Calculated properties

## orthorhombic Sr₃Pd₃Cu₂ (Cmcm, no. 63)
r2SCAN results
mean net atomic charge of Sr from Bader analysis: 1.32 e
mean net atomic charge of Pd from Bader analysis: -1.08 e
mean net atomic charge of Cu from Bader analysis: -0.36 e

## TeO3 (R-3c), (21-31) surface
r2SCAN results
surface energy γ: 1.32 J/m2

## triclinic PtB₂S₄O₁₆(100) surface (P1̄, no. 2), top layer O, then SO₂, from the bulk band edges
HSE06 results
surface ionization energy: 8.53 eV

## orthorhombic BaYAgSe₂S (Cmcm, no. 63)
r2SCAN+rVV10 results
first-neighbor distance r(Ag–S): 2.54 angstrom
first-neighbor distance r(Ag–Se): 2.60 angstrom
first-neighbor distance r(Y–S): 2.80 angstrom
first-neighbor distance r(Ba–S): 3.15 angstrom

## Na3GaP2O8 (C2/m)
PBEsol results
effective mass of electrons: 0.49 mₑ

## hexagonal NaBaP (P6̄2m, no. 189), free carriers (electrons)
r2SCAN+SOC results
Seebeck coefficient (1e+18 cm⁻³ doping, 900 K): -560 μV K⁻¹
Seebeck coefficient (1e+19 cm⁻³ doping, 900 K): -364 μV K⁻¹
Seebeck coefficient (1e+20 cm⁻³ doping, 900 K): -181 μV K⁻¹
Seebeck coefficient (1e+21 cm⁻³ doping, 900 K): -63 μV K⁻¹

## C24H44Cu2O10 (P-1)
HSE06 results
maximum magnitude of the atomic-sphere moment μ(Cu): 0.74 Bohr magnetons

## tetragonal Pd₁₄AgSb (P4/mmm, no. 123)
r2SCAN results
calculated band gap with SOC: 0.00 eV

## orthorhombic Sr₂Ir₂O₇ (Imma, no. 74)
r2SCAN results
E_form: -1.77 eV atom⁻¹

## tetragonal RbCuCoTe₂ (I4̄m2, no. 119)
r2SCAN results
density ρ: 5.527 g/cm^3
mean NN distance: 2.867 angstrom
unit-cell parameter a: 4.272 angstrom
c: 15.25 angstrom
average of the 8 shortest interatomic distances from the Co site: 2.831 angstrom

## hexagonal WV₃C₄ (P6̄m2, no. 187)
PET-OMAD-S (machine-learned potential) results
lowest zone-centre optic mode frequency (negative when imaginary): 192.4 cm-1

## B-V₂O₅ (C2/c, no. 15)
sX-LDA results
calculated smallest valence-to-conduction band gap at the same k-point: 2.643 eV
observed: V2O5 (Pmmn): smallest direct gap = 2.3 eV (powder, diffuse reflectance)

## tetragonal Pt₅InSn (P4/mmm, no. 123)
r2SCAN results
wavelength of the reflectance dip: 630 nm
reflectivity at the dip: 60 %

## YScMg2Ag4 (R-3m)
r2SCAN results
K0: 75 GPa

## trigonal LiCdSbF₆ (P312, no. 149)
r2SCAN shifted to the HSE06 gap results
direct absorption onset at α = 1 μm⁻¹: 4.89 eV
calculated absorption onset relative to the band gap: 0.36 eV
direct absorption onset at α = 10 μm⁻¹: 5.02 eV
α_dir(589 nm): 0.00 per μm
theoretical maximum power conversion efficiency of a 0.5 μm thick solar cell from direct absorption: 0.0 %

## orthorhombic La₂CoAu (Amm2, no. 38)
r2SCAN results
perceptual lightness L*: 80
a* coordinate in CIELAB color space: 1
CIE 1976 b* coordinate: 4
CIE 1976 a,b chroma: 4

## orthorhombic Rb₂CrCl₄ (Cmce, no. 64)
r2SCAN+U+rVV10 results
first-neighbor distance r(Cr–Cl): 2.39 angstrom
first-neighbor distance r(Rb–Cl): 3.23 angstrom

## chalcopyrite CuAlSe₂ (I4̄2d, no. 122), neutral copper-site vacancy, copper-rich environment
r2SCAN results
E_f: 0.23 eV

## GaAl4B3N8 (P3m1)
rev-vdW-DF2 results
volume per atom: 13.2 Å³ per atom

## Ca2Si5N8 (Cc)
r2SCAN results
E_form: -1.41 eV atom⁻¹

## rhombohedral NaCeIn₄S₈ (R3m, no. 160)
r2SCAN+rVV10 results
net spin moment: 0.00 μB/atom

## trigonal CsCaSbCl₆ (P312, no. 149), +0.5% isotropic strain within the (0001) plane
HSE06 results
onset energy of strong light absorption (abs. coeff. 10/μm): 4.487 eV
reflectance at 589 nm: 7.658 %
index of refraction at 589 nm: 1.765
extinction coefficient at 589 nm: 0.000
index of refraction at 193 nm: 2.384
extinction coefficient at 193 nm: 0.576

## monoclinic Rb₂LaBiS₄ (P2/m, no. 10)
r2SCAN+D4 results
lowest zone-centre optic mode frequency (negative when imaginary): 12.84 cm-1
mean electronic dielectric constant ε∞: 5.401
mean long-wavelength refractive index: 2.324

## LiTlZr2S4 (R-3m)
r2SCAN results
density ρ: 5.16 g/cm^3
energy relative to competing phases: 24 meV atom⁻¹
cohesive energy: 4.91 eV atom⁻¹
DOS(EF): 0.43 per eV per atom

## BiZn2VO6 (P-1), Sn on Bi's site
r2SCAN with HSE06 band edges results
remark: further charges may be stable
PL FWHM (300 K, hole capture, initial charge -1): 0.54 eV

## BaGaIO6 (P312)
r2SCAN shifted to the HSE06 gap results
static refractive index n(0): 1.79
high-frequency relative permittivity: 3.20
index of refraction at 589 nm: 1.81
long-wavelength birefringence: 0.013
Δn(589 nm): 0.015
Abbe number: 45

## monoclinic ordered SnYCuAs₁.₅P₀.₅ (Cm, no. 8)
PET-MAD-S 1.6 (machine-learned potential) results
lowest zone-centre optic mode frequency (negative when imaginary): 62.26 cm-1

## cubic ScB₃N₄ (P4̄3m, no. 215)
r2SCAN results
volume per atom: 7.8 Å³ per atom

## hexagonal Ti₄C₂AsSe (P6̄m2, no. 187)
r2SCAN results
remark: metallic, and in good metals electrons carry most of the heat
electronic part of the thermal conductivity at 300 K derived from the electrical resistivity via the W–F law: 23 W/(m·K)
B/G: 1.47
compressional wave velocity: 7.68 km/s
S-wave velocity VS: 4.59 km/s
Debye velocity: 5.08 km/s
Debye temperature θD: 637 K
glass limit of κ_lat: 1.7 W/(m·K)

## tetragonal Ni₅Zn₂Sn (I4/mmm, no. 139)
r2SCAN results
volume-normalized absorption cross section of a small nanosphere in water (400–700 nm): 24 μm²/μm³
volume-normalized absorption cross section of a small nanosphere in water (700–1350 nm): 4.4 μm²/μm³

## triclinic PbMo₂O₅(SeO₃)₂ (P1̄, no. 2)
r2SCAN+rVV10 results
effective mass of electrons: 5.60 mₑ

## orthorhombic HfAgZn₂ (Cmcm, no. 63)
r2SCAN results
unscreened plasma energy of the conduction electrons: 4.07 eV
lowest unscreened intraband plasma energy over electric-field directions: 3.62 eV
lowest plasmon energy: 13.19 eV
localized surface plasmon resonance quality factor −ε1/ε2 at 633 nm: 0.02
solar energy absorption of an opaque layer: 41 %
luminous transmittance T_lum for a 10 nm thin film: 23 %